crystal & space group & theory & result & measured \\
\hline
Fm-3m TaC(100) on Pnma CaSnO3(001) & - & r2SCAN+rVV10 & shortest film–substrate distance 1.93 angstrom; interfacial dipole energy -0.39 eV & - \\
ThPb & P4/mmm & PBEsol+SOC & V/N 29 Å³/atom & ThPb (I41/amd): volume 29.15 Å³/atom (diffraction) \\
Mg$_{10}$Mn$_2$V$_3$O$_{15}$ & Cm, No. 8 & r2SCAN+U & spin-spiral energy gain over the lowest collinear state 3.7 meV per magnetic atom; angle away from parallel or antiparallel alignment for the spiral's nearest rotating spins 80 deg & - \\
ErCoAlGa & Cmc21 & PET-OMat-S (machine-learned potential) & Hill-averaged shear modulus G$_H$ 40.45 GPa; modulus of elasticity (Hill average) 105.7 GPa; ν$_H$ 0.307; polycrystalline longitudinal sound velocity 4.310 km/s; aggregate shear-wave velocity V$_S$ 2.275 km/s; θ$_D$ from elastic constants 293.6 K & - \\